Calculated properties

formula & symmetry & case & theory & remark & result & measured \\
\hline
SrLaV$_{2}$O$_{6}$ & P1 & - & r²SCAN+U & - & crystallographic density D$_{x}$ 6.01 g/cm3 & - \\
MgU$_{2}$O$_{2}$Te$_{2}$ & P-4m2 & - & PET-OMat, harmonic (on a structure that the potential relaxed and DFT didn't) & - & MLIP-predicted lowest ω$_{opt}$(Γ) (< 0 if imaginary) 53 cm^-1; highest Γ-point phonon frequency without LO-TO splitting (machine-learning potential) 383 cm^-1; lowest phonon frequency at cell-doubling wavevectors from a machine-learning potential (negative if imaginary) 7 cm^-1; largest imaginary phonon frequency from a machine-learning potential (given as negative, 0 if none) 0 cm^-1; upper limit of the phonon spectrum predicted by an ML potential 418 cm^-1; MLIP-predicted mean phonon wavenumber 166 cm^-1 & - \\
rutile iridium oxide & - & - & DFT (PBEsol) & - & mean atomic volume 10.5 Å³/atom & volume = 10.68 Å³/atom (diffraction) \\
SnWO$_{5}$ & Pm & +1.2% uniaxial strain along [100] & SevenNet-0 (machine-learned potential) & - & ΔE vs. the undeformed cell 1.059 meV per atom; axial stress under uniaxial loading (tensile positive) 1.871 GPa & - \\
Sc$_{2}$TiFe$_{2}$Si$_{3}$ & Cmcm & - & DFT (PBE) & - & mean atomic volume 15.1 Å³/atom & - \\
Cs$_{2}$PdCl$_{2}$F$_{2}$ & Cmmm & - & r²SCAN+rVV10 & - & net magnetization 0.00 μB per atom & - \\
titanium dioxide & Pnma & - & PBEsol+U & - & calculated band gap 3.52 eV & TiO2 (phase not stated): band gap = 3.2 eV (bulk) \\
Cd2TeSe & P-4m2 & - & DFT (PBEsol) & doubtful & directionally averaged linear coefficient of thermal expansion (CTE) at 300 K 4.470 ppm/K & - \\
chalcopyrite cadmium germanium arsenide & - & - & PBE0 & doubtful: the gap is so narrow that the bands may be crossed or inverted & calculated band gap 0.09 eV & band gap = 0.53 eV (0 K) \\
ScAgO$_{2}$ & P6$_{3}$/mmc & - & DFT (PBEsol) & - & calculated minimum direct energy gap 2.724 eV & - \\
Li$_{2}$CaBeF$_{6}$ & Cmc2$_{1}$ & - & HSE06 hybrid DFT & - & calculated band gap 9.86 eV & - \\
LiLa$_{4}$CoO$_{8}$ & Cmmm & - & r²SCAN+U & - & highest magnetic moment on any atom 1.70 μ_B; magnetisation μ$_{0M}$ 0.00 T; energy of the lowest non-ferromagnetic order relative to the ferromagnetic state -6 meV per magnetic atom & - \\
rock-salt ScAs & Fm-3m & - & CHGNet 0.3.0 (machine-learned potential) & - & mean atomic volume 21.1 Å³/atom & volume = 20.39 Å³/atom (diffraction) \\
K$_{2}$Zn$_{3}$Nb$_{2}$S$_{9}$ & P1 & - & r2SCAN meta-GGA & - & crystallographic density D$_{x}$ 2.88 g/cm3; ΔE vs. competing phases 82 meV per atom & - \\
SrGaSnH & P3m1 & - & r2SCAN meta-GGA & - & net magnetization 0.00 μB per atom & - \\
BePdS2 & P42/mmc & temperature: 300, bands: hse06, carriers: holes, doping: 19 & AMSET (r²SCAN's bands fitted to HSE06's, with spin-orbit coupling) & - & fraction of hole scattering due to polar phonons in the pure crystal at 300 K 98 %; AMSET-calculated mobility at 300 K for a hole concentration of 10¹⁹ cm⁻³ 64 cm²/(V s); σ (p = 10¹⁹ cm⁻³, 300 K, AMSET) 102 S/cm; S (AMSET, p = 10¹⁹ cm⁻³, T = 300 K) 309 μV K⁻¹ & - \\